DFT results

With r2SCAN meta-GGA, we obtain for BaAuGe2 (Cmcm) a shear modulus of 30.0 GPa, a Young's modulus of 77.4 GPa, a Poisson ratio of 0.29, a density of 8.04 g/cm³, a hydrostatic bulk modulus of 60.8 GPa and a universal anisotropy index of 0.43.

As measured, LaVO4 (P21/c) has a bulk modulus of 106 GPa (equation of state). With r2SCAN meta-GGA, we obtain for LaVO4 (I41/a) a shear modulus of 47.9 GPa, a Young's modulus of 129 GPa, a Poisson ratio of 0.34, a density of 5.22 g/cm³, a hydrostatic bulk modulus of 135 GPa and a universal anisotropy index of 0.61.

Calculations on Ca5Au4Ga (P4/mmm) with r2SCAN meta-GGA yield a shear modulus of 24.8 GPa, a Young's modulus of 64.3 GPa, a Poisson ratio of 0.30, a density of 7.43 g/cm³, a hydrostatic bulk modulus of 52.6 GPa and a universal anisotropy index of 0.12.

Calculations on KSrBi2 (P4/mmm) with r2SCAN meta-GGA yield a shear modulus of 8 GPa and a Young's modulus of 22 GPa.

With r2SCAN+U, we obtain for Sr3CoIrO6 (C2/c) a shear modulus of 53.5 GPa, a Young's modulus of 139 GPa, a Poisson ratio of 0.30, a density of 6.80 g/cm³, a hydrostatic bulk modulus of 118 GPa and a universal anisotropy index of 0.52.

In experiments on Zr (P63/mmc), the Young's modulus is 94 GPa and the density is 6570 kg/m³, or 6.57 g/cm³ (300 K). In experiments on Zr (alpha (hcp), P63/mmc), the bulk modulus is 93.55 GPa (hydrostatic synchrotron XRD in diamond anvil cell). In experiments on Zr (α (hcp), P63/mmc), the shear modulus is 36 GPa. In experiments on Zr (α, hcp, P63/mmc), the Poisson's ratio is 0.33 (polycrystal). With r2SCAN meta-GGA, we obtain for zirconium (R-3m) a shear modulus of 35.2 GPa, a Young's modulus of 93.7 GPa, a Poisson ratio of 0.33, a density of 6.43 g/cm³, a hydrostatic bulk modulus of 92.6 GPa and a universal anisotropy index of 0.24.

In the lab, FePt (L1_0 tetragonal, P4/mmm) shows a bulk modulus of 231 GPa (300 K, high-pressure synchrotron powder XRD). In the lab, FePt (tetraferroplatinum, P4/mmm) shows a density of 15.07 g/cm³. Calculations on L10 iron platinum (P4/mmm) with r2SCAN meta-GGA yield a shear modulus of 88.6 GPa, a Young's modulus of 234 GPa, a Poisson ratio of 0.32, a density of 15 g/cm³, a hydrostatic bulk modulus of 218 GPa and a universal anisotropy index of 0.84.

With r2SCAN meta-GGA, we obtain for Ta2FeB2 (P4/mbm) a shear modulus of 182 GPa, a Young's modulus of 448 GPa, a Poisson ratio of 0.23, a density of 13 g/cm³, a hydrostatic bulk modulus of 272 GPa and a universal anisotropy index of 0.44.

With r2SCAN meta-GGA, we obtain for Sr4Ag (Fdd2) a shear modulus of 6.3 GPa, a Young's modulus of 16.5 GPa, a Poisson ratio of 0.31, a density of 3.07 g/cm³, a hydrostatic bulk modulus of 14.7 GPa and a universal anisotropy index of 0.52.

With r2SCAN+rVV10, we obtain for K4MgI6 (Im-3m) a shear modulus of 7 GPa and a Young's modulus of 16 GPa.

With r2SCAN meta-GGA, we obtain for Rh6Ga5 (Immm) a shear modulus of 87.6 GPa, a Young's modulus of 228 GPa, a Poisson ratio of 0.30, a density of 10.3 g/cm³, a hydrostatic bulk modulus of 194 GPa and a universal anisotropy index of 0.01.

With r2SCAN meta-GGA, we obtain for calcium zincate (CaZn2(OH)6·2H2O) a shear modulus of 17.0 GPa, a Young's modulus of 44.1 GPa, a Poisson ratio of 0.30, a density of 2.65 g/cm³, a hydrostatic bulk modulus of 33.7 GPa and a universal anisotropy index of 0.81.

With r2SCAN meta-GGA, we obtain for Ba4ZnIn3 (P4/mmm) a shear modulus of 15.1 GPa, a Young's modulus of 37.4 GPa, a Poisson ratio of 0.24, a density of 5.29 g/cm³, a hydrostatic bulk modulus of 24.1 GPa and a universal anisotropy index of 1.0.

Calculations on Ta2Ni4Zn3 (P-3m1) with r2SCAN meta-GGA yield a shear modulus of 43.6 GPa, a Young's modulus of 121 GPa, a Poisson ratio of 0.39, a density of 11.3 g/cm³, a hydrostatic bulk modulus of 191 GPa and a universal anisotropy index of 10.

With r2SCAN meta-GGA, we obtain for Ca4Ag2Ga (R-3m) a shear modulus of 18.8 GPa, a Young's modulus of 47.3 GPa, a Poisson ratio of 0.26, a density of 3.77 g/cm³, a hydrostatic bulk modulus of 32.3 GPa and a universal anisotropy index of 0.07.

Calculations on cesium titanium iodide (Fm-3m) with r2SCAN+rVV10 yield a shear modulus of 7.5 GPa, a Young's modulus of 19.2 GPa, a Poisson ratio of 0.27, a density of 4.79 g/cm³, a hydrostatic bulk modulus of 14.2 GPa and a universal anisotropy index of 0.87.